DFT results

Compound, Symmetry, Case, Method, Remark, Formation energy [eV/atom], measured
Ni5Be4P, R-3m, -, DFT-r2SCAN, -, -0.42, -
Ba2CaN2, I4/mmm, -, PBE+SOC, doubtful: it includes the strain energy of another functional's geometry, -0.53, -
monoclinic Ta2O3BrCl3, "Cm, #8", -, r2SCAN+D4, -, -2.27, -
tetragonal hydrogen chloride (HCl), "P4/nmm, #129", -, r2SCAN+D4, -, -0.58, -
Ta4SiTe4, Ibam, -, r2SCAN+rVV10, -, -0.57, -
tetragonal lithium manganese oxide, -, -, DFT-r2SCAN, -, -2.11, LiMn2O4 (Fd-3m): formation enthalpy = -1381 kJ/mol (298 K)
cubic Li2ZnGe, "F-43m, #216", -, DFT (LDA), -, -0.38, -
triclinic SrCrSi2O6, "P-1, #2", -, r2SCAN+rVV10, -, -2.96, -
rhombohedral Zr2NCl2, "R-3m, #166", -, rev-vdW-DF2, -, -1.93, -
hexagonal Ba2SrTi3O9, "P63/mmc, #194", -, DFT-r2SCAN, -, -3.40, -
monoclinic TlAlTe2, "C2, #5", non-spin-polarized, DFT-r2SCAN, -, -0.50, -
tetragonal Ni3Be, "P4/mmm, #123", -, DFT-r2SCAN, -, -0.21, -